Computed values

We ran HSE on V2Se9 (C2/c, no. 15) and found that its calculated E_g (direct) is 1.75 eV.

When CsSmW2O8 (P-3m1) is calculated with r²SCAN (remark: 4f levels left out), the calculated E_g (direct) is 5.18 eV, the bandgap calculated with spin–orbit coupling (SOC) is 4.98 eV and the calculated min. direct gap (incl. SOC) is 5.04 eV.

We ran HSE on KTi5Se8 (C2/m, no. 12) and found that its calculated E_g (direct) is 0.72 eV.

When Sr-åkermanite (distrontium magnesium disilicate) (P-42_1m, no. 113) is calculated with r2SCANh, the calculated E_g (direct) is 6.44 eV.

We ran HSE on CsRbSiTe2Se (C2/m) and found that its calculated E_g (direct) is 2.37 eV, its bandgap calculated with spin–orbit coupling (SOC) is 2.24 eV and its calculated min. direct gap (incl. SOC) is 2.27 eV.

We ran HSE on Cs4BeH6 (Cm, no. 8) and found that its calculated E_g (direct) is 4.05 eV and its bandgap calculated with spin–orbit coupling (SOC) is 3.99 eV.

Experiment gives MgIn2Te4 (β-Cu2HgI4 type, I-42m) a density of 5.39 g/cm³. We ran HSE06+D3 on MgIn2Te4 (R-3m) and found that its calculated E_g (direct) is 1.14 eV, its crystallographic density D_x is 5.62 g/cm3 and its formation energy with respect to competing phases is 5 meV/atom.

We ran HSE on TlRuTeO6 (P312, no. 149) and found that its calculated E_g (direct) is 1.38 eV.

We ran HSE on Cs2Sr(SeO3)2 (R-3m, no. 166) and found that its calculated E_g (direct) is 5.85 eV and its bandgap calculated with spin–orbit coupling (SOC) is 5.74 eV.

When TlHoF6 (R-3) is calculated with HSE (remark: 4f levels left out), the calculated E_g (direct) is 6.50 eV, the bandgap calculated with spin–orbit coupling (SOC) is 6.04 eV and the calculated min. direct gap (incl. SOC) is 6.50 eV.

We ran HSE on PaO2F (P3m1) and found that its calculated E_g (direct) is 5.12 eV, its bandgap calculated with spin–orbit coupling (SOC) is 4.37 eV and its calculated min. direct gap (incl. SOC) is 4.77 eV.

We ran r²SCAN on Li3Pb2US6 (C2/m, no. 12) and found that its calculated E_g (direct) is 1.44 eV and its bandgap calculated with spin–orbit coupling (SOC) is 1.27 eV.

When LaAtBr2 (P21/m) is calculated with HSE, the calculated E_g (direct) is 3.45 eV, the bandgap calculated with spin–orbit coupling (SOC) is 2.73 eV and the calculated min. direct gap (incl. SOC) is 2.73 eV.

Measurements on BaCuScS3 (Cmcm) find a band gap of 2.06 eV (powder, diffuse reflection spectroscopy). We ran HSE on BaCuScS3 (Cmcm, no. 63) and found that its calculated E_g (direct) is 2.00 eV and its bandgap calculated with spin–orbit coupling (SOC) is 1.77 eV.

When ScGaS2 (P6_3/mmc, no. 194) is calculated with HSE, the calculated E_g (direct) is 1.95 eV and the bandgap calculated with spin–orbit coupling (SOC) is 0.99 eV.

In experiments on Al0.5In0.5P (alloy, F-43m), the smallest direct gap is 2.69 eV (film, 5 K). We ran HSE on InAlP2 (Pna2_1, no. 33) and found that its calculated E_g (direct) is 2.53 eV.

We ran r2SCAN+rVV10 on K2SnS4 (C2/m, no. 12) and found that its calculated E_g (direct) is 2.18 eV and its bandgap calculated with spin–orbit coupling (SOC) is 2.10 eV.

We ran r2SCAN+rVV10 on PdSiSeS2 (C2/m) and found that its calculated E_g (direct) is 1.53 eV.

When Na2ZnS2 (P2_1/c, no. 14) is calculated with r²SCAN, the calculated E_g (direct) is 2.96 eV.

When BaCaGa4O8 (P-31m, no. 162) is calculated with HSE, the calculated E_g (direct) is 4.58 eV and the bandgap calculated with spin–orbit coupling (SOC) is 4.56 eV.

We ran HSE on K2PtNp3O12 (R-3m, no. 166) and found that its calculated E_g (direct) is 2.58 eV.

We ran HSE on AuSbSe (Pc) and found that its calculated E_g (direct) is 0.75 eV, its bandgap calculated with spin–orbit coupling (SOC) is 0.58 eV and its calculated min. direct gap (incl. SOC) is 0.63 eV.

We ran HSE on ZnFeO(PO4) (Cc, no. 9) and found that its calculated E_g (direct) is 3.62 eV.

When MnSeO4 (Cmcm) is calculated with GW (G₀W₀@r2SCAN), the calculated E_g (direct) is 4.36 eV, the bandgap calculated with spin–orbit coupling (SOC) is 4.10 eV, the Z_VBM is 0.73 and the spectral weight of the quasiparticle peak at the CBM is 0.81.

When RbTlBeF4 (P2_1/m, no. 11) is calculated with HSE, the calculated E_g (direct) is 6.14 eV, the bandgap calculated with spin–orbit coupling (SOC) is 5.92 eV and the calculated min. direct gap (incl. SOC) is 5.94 eV.

We ran HSE on La3Al5O12 (Ia-3d, no. 230) and found that its calculated E_g (direct) is 5.20 eV.

We ran r²SCAN on Ca3Th2ZrP6 (C2/m, no. 12) and found that its calculated E_g (direct) is 0.79 eV and its bandgap calculated with spin–orbit coupling (SOC) is 0.26 eV.

We ran r2SCAN+U+rVV10 on K3Ti2Br9 (P2_1, no. 4) and found that its calculated E_g (direct) is 1.68 eV.

When RbK2CdCl5 (Immm, no. 71) is calculated with HSE, the calculated E_g (direct) is 5.05 eV and the bandgap calculated with spin–orbit coupling (SOC) is 5.03 eV.

We ran r2SCAN+U on MnFe3O5 (Cmcm, no. 63) and found that its calculated E_g (direct) is 1.26 eV.

When LaZn3Sb3 (P6_3/mmc, no. 194) is calculated with HSE, the calculated E_g (direct) is 0.57 eV and the bandgap calculated with spin–orbit coupling (SOC) is 0.00 eV.

Measurements on Sb4O5Br2 (P21/c) find a band gap of 3.4 eV (powder, UV-vis absorption edge). When Sb4O5Br2 (P2_1/c, no. 14) is calculated with HSE, the calculated E_g (direct) is 3.73 eV, the bandgap calculated with spin–orbit coupling (SOC) is 3.12 eV and the calculated min. direct gap (incl. SOC) is 3.61 eV.